* CuZn$_2$AlTe$_4$ (copper zinc aluminum telluride) [I-42m]: r2SCAN + spin-orbit coupling 900 K intrinsic carrier concentration 2.4e+15 cm^-3
* zinc-blende LiF: PBEsol+SOC volume 10.0 Å³/atom; vs observed: LiF (Fm-3m): volume = 8.17 Å³/atom (diffraction)
* TeO$_2$ [P-1]: r2SCAN+rVV10 single-crystal elastic constant C11 42.5 GPa, single-crystal elastic constant C12 23.6 GPa, single-crystal elastic constant C13 32.7 GPa, single-crystal elastic constant C22 79.9 GPa, single-crystal elastic constant C23 19.0 GPa, single-crystal elastic constant C33 85.7 GPa
* Ag$_3$HfS$_4$ (silver hafnium sulfide) [P-43m]: r2SCAN+rVV10 single-crystal elastic constant C11 56.0 GPa, single-crystal elastic constant C12 11.9 GPa, single-crystal elastic constant C44 3.7 GPa
* Li$_2$VF$_6$ (lithium vanadium fluoride) [P4$_2$/mnm], neutral native lithium interstitial, 36-atom host supercell, chemical potentials taken from the elemental phases: DFT-PBEsol ΔE$_f$ -2.74 eV
* Rb$_3$BaNi$_2$F$_9$ (rubidium barium nickel fluoride) [P-3m1]: r2SCAN+U electron occupation of the 4p subshell per rubidium atom 6.0, Rb 4p-band center vs. VBM (occupied states) -8.06 eV, electron occupation of the 5p subshell per barium atom 5.9, Ba 5p-band center vs. VBM (occupied states) -9.69 eV, electron occupation of the 3d subshell per nickel atom 8.1, Ni 3d-band center vs. VBM (occupied states) -1.36 eV
* ZnSnAsP [Cc], holes: HSE06 + spin-orbit coupling thermopower at 600 K for a doping level of 1e+18 cm⁻³ 552 μV/K, thermopower at 600 K for a doping level of 1e+19 cm⁻³ 358 μV/K, thermopower at 600 K for a doping level of 1e+20 cm⁻³ 191 μV/K, thermopower at 600 K for a doping level of 1e+21 cm⁻³ 77 μV/K
* Y$_5$Ge$_4$ (yttrium germanide) [Cmce]: DFT-r2SCAN ρλ along the worst axis 321 ×10⁻¹⁶ Ω m²
* Rh2Zn3Sn2 [P63/mmc]: DFT-r2SCAN ΔE$_f$ -0.36 eV/atom
* Mg2PdAu8 [C2/m]: DFT-r2SCAN Pd quadrupolar coupling magnitude 94.1 MHz, highest Pd NQR frequency 27.7 MHz
* KCuCrCl$_6$ (potassium copper chromium chloride) [C2]: r2SCAN+U+rVV10 zz component of the K electric-field-gradient tensor in its principal axis system -1.36 ×10²¹ V/m², η$_Q$(K) 0.03, K quadrupolar coupling magnitude 1.98 MHz, highest K NQR frequency 0.989 MHz, zz component of the Cu electric-field-gradient tensor in its principal axis system -18.7 ×10²¹ V/m², η$_Q$(Cu) 0.02
* ZnTe (zinc telluride) [P4$_2$/mnm], (100) face, 7.4 Å thick film: vdW-DF2 surface IP 5.40 eV; vs observed: ZnTe (F-43m): surface ionisation energy = 5.79 eV
* Rb$_2$CuVCl$_6$ (rubidium copper vanadium chloride) [P-3m1]: DFT-HSE06 theoretical energy gap 1.64 eV
* intermetallic ScPtCu$_2$ [I4/mmm]: DFT-r2SCAN Sc-3d N(E$_F$) per eV per Sc atom 0.46, Pt-5d N(E$_F$) per eV per Pt atom 0.13, Cu-3d N(E$_F$) per eV per Cu atom 0.092
* KAsF$_4$ [C2]: DFT-r2SCAN median optical transition energy E$_{med}$ 11.18 eV
* In$_2$ZnPt$_2$RhZr$_3$ [Amm2]: DFT-r2SCAN unscreened Drude plasma frequency ħω_p 3.00 eV, lowest bare plasma energy over all polarisations 1.69 eV, energy of the lowest-lying plasmon 13.41 eV, solar absorptance of an opaque sample 47 %, VLT (10 nm film) 18 %, energy width ΔE of the hyperbolic window 0.00 eV